DFT results

K3SbO (space group P3m1, no. 156) | G0W0@r2SCAN (with r2SCAN's spin-orbit coupling added) | calculated least direct gap by G0W0 with spin-orbit coupling 1.79 eV | calculated excess of the least direct gap over the band gap by G0W0 with spin-orbit coupling 0.00 eV
Cs2LiScBr6 (space group R-3m, no. 166) | r2SCAN+rVV10 | electron density of states mass 4.7 m_e | effective density of conduction states at 300 K 2.6e+20 per cm³ | distance to the next conduction band 0.00 eV | hole mass 2.4 m_e | hole density of states mass 2.1 m_e | effective density of valence states at 300 K 7.5e+19 per cm³
NaGdGe2O6 (space group C2/c, no. 15) | r2SCAN meta-GGA | mean spins with what they induce (Gd) 7 μB
Ba2CuGa7 (space group P4mm, no. 99), Vac_{Ba}[0] center (next to 4 Cu and 12 Ga), 30-atom supercell, elemental reference states | r2SCAN+SOC (remark: doubtful: it includes the strain energy of another functional's geometry) | formation energy 3.54 eV
RbLaF4 (space group Pnma, no. 62) | r2SCAN meta-GGA | formation energy -4.01 eV/atom
CoPtNi4 (space group P2/m, no. 10) | r2SCAN+rVV10 | volume 11.4 Å³/atom
Sr(PF6)F (space group P-1), holes | r2SCAN + spin-orbit coupling | Seebeck coefficient at 300 K (doping 1e+18 per cm³) 707 μV/K | Seebeck coefficient at 300 K (doping 1e+19 per cm³) 509 μV/K | Seebeck coefficient at 300 K (doping 1e+20 per cm³) 309 μV/K | Seebeck coefficient at 300 K (doping 1e+21 per cm³) 94 μV/K
SrCaBiF2 (space group I4mm) | r2SCAN meta-GGA | elastic constant (C11) 77.6 GPa | elastic constant (C12) 42.8 GPa | elastic constant (C13) 30.7 GPa | elastic constant (C33) 91.9 GPa | elastic constant (C44) 26.7 GPa | elastic constant (C66) 23.6 GPa
BaAg6Si2 (space group P4/mmm, no. 123) | r2SCAN meta-GGA | volume 19.8 Å³/atom
ZrO2 (space group P4/nbm, no. 125) | r2SCAN shifted to the HSE06 gap | refractive index at 589 nm (across c) 2.20 | refractive index at 589 nm (along c) 2.24 [expt.: ZrO2 (phase not stated): refractive index 2.2 (at 633 nm), refractive index 2.19]
4H-SiC, nearest-neighbor C_{i}–Cl_{C} pair | r2SCAN meta-GGA (remark: Cl_C–C_i(+1) has rearranged away from the named sites; Cl_C–C_i(0) has rearranged away from the named sites) | transition level above valence band (+1/0) 2.27 eV
CrNi4 (space group I4/m, no. 87) | r2SCAN meta-GGA | plasma frequency 2.82 eV | rms Fermi velocity 1.55 ×10⁵ m/s | resistivity times mean free path 10.4 ×10⁻¹⁶ Ω m² | lowest plasma frequency 2.81 eV | highest plasma frequency 2.84 eV | resistivity times mean free path along best axis 10.1 ×10⁻¹⁶ Ω m²
Y3Ag (space group P4/mmm, no. 123) | r2SCAN meta-GGA | bulk modulus 49 GPa
Ba2PdPtCu6 (space group R-3m, no. 166) | r2SCAN meta-GGA | electrons per atom (filled shells, Ba 5p) 6.0 | band centre from the Fermi level (filled shells, Ba 5p) -13.94 eV | electrons per atom (filled shells, Pd 4d) 9.6 | band centre from the Fermi level (filled shells, Pd 4d) -2.58 eV | electrons per atom (filled shells, Pt 5d) 9.3 | band centre from the Fermi level (filled shells, Pt 5d) -3.24 eV
BaCuScSeS2 (space group Cmcm) | r2SCAN meta-GGA | mean Bader basin volume (Ba) 25.9 Å³ | mean Bader basin volume (Cu) 13.0 Å³ | mean Bader basin volume (Sc) 10.5 Å³ | mean Bader basin volume (Se) 28.3 Å³ | mean Bader basin volume (S) 29.0 Å³
ferberite (FeWO4) (space group P2/c, no. 13) | r2SCAN+U+rVV10 | largest atomic moment 3.44 μB | magnetisation 0.00 T | lead of parallel spins over the best other order -6 meV per magnetic atom [expt.: ordered moment 4.75 μB (for Fe, at 30 K, by neutron diffraction, on a powder)]
Ba(BF4)2 (space group C2/m), K on Ba's site | r2SCAN with HSE06 band edges (remark: further charges may be stable) | zero phonon line (electron capture at charge 0) 7.78 eV | relaxation energy (electron capture at charge 0) 4.65 eV | mean phonon energy (electron capture at charge 0) 28 meV | lower bound on the Huang Rhys factor (electron capture at charge 0) 164.0 | classical barrier to nonradiative capture (electron capture at charge 0) 0.53 eV | emission peak if radiative (electron capture at charge 0) 3.13 eV
CsNbWTe4 (space group Pbcm, no. 57), temperature: 300 | r2SCAN meta-GGA | lattice thermal conductivity in its best direction at 300 K by the Boltzmann equation in r2SCAN 2.64 W/(m K) | mean lattice thermal conductivity with one isotope of each element at 300 K by the Boltzmann equation in r2SCAN 1.96 W/(m K) | share of the heat-carrying phonons' scattering that is by four-phonon collisions at 300 K by the Boltzmann equation in r2SCAN 9.3 % | free path beyond which half of the heat is carried at 300 K by the Boltzmann equation in r2SCAN 24.4 nm | lattice thermal conductivity along a at 300 K by the Boltzmann equation in r2SCAN 2.62 W/(m K) | lattice thermal conductivity along b at 300 K by the Boltzmann equation in r2SCAN 0.50 W/(m K)
Ag2UO2(SeO3)2 (space group P2_1/c, no. 14) | r2SCAN meta-GGA | field gradient Vzz (U) 93.6 ×10²¹ V/m² | field gradient's asymmetry (U) 0.15
Ba2NbWN5 (space group Cmc2_1, no. 36), at T = 600 K | r2SCAN meta-GGA | lattice thermal conductivity within one 100 nm grain (a) 3.1 W/(m K) | lattice thermal conductivity within one 100 nm grain (b) 0.86 W/(m K) | lattice thermal conductivity within one 100 nm grain (c) 0.97 W/(m K)
CaCd2As2 (space group P-3m1, no. 164), (10-11) facet | r2SCAN meta-GGA | surface energy 0.47 J/m2
TiV5N3 (space group Cm, no. 8) | r2SCAN meta-GGA | spin polarisation of the current, negative for the minority spin 0.00 % | lowest plasma frequency of any direction 3.12 eV | highest plasma frequency of any direction 3.79 eV | resistivity times mean free path 14.2 10⁻¹⁶ Ω m² | resistivity times mean free path, along the best axis 11.9 10⁻¹⁶ Ω m² | resistivity times mean free path, along the worst axis 16.0 10⁻¹⁶ Ω m²
Si18Te82 glass | r2SCAN+rVV10 (remark: a learned potential made the glass; its conductivities tend to be high) | Cahill-Pohl minimum thermal conductivity at 300 K 0.22 W/(m K) | Cahill-Pohl minimum thermal conductivity at high temperature 0.23 W/(m K) | longitudinal speed of sound 2.15 km/s | transverse speed of sound 1.16 km/s
Sr2Au2Sn (space group Immm, no. 71) | r2SCAN meta-GGA (remark: metallic, and in good metals electrons carry most of the heat) | bulk over shear modulus 2.34 | longitudinal sound speed 3.16 km/s | transverse sound speed 1.65 km/s | mean sound speed 1.84 km/s | Debye temperature 182 K | minimum lattice thermal conductivity 0.39 W/(m K)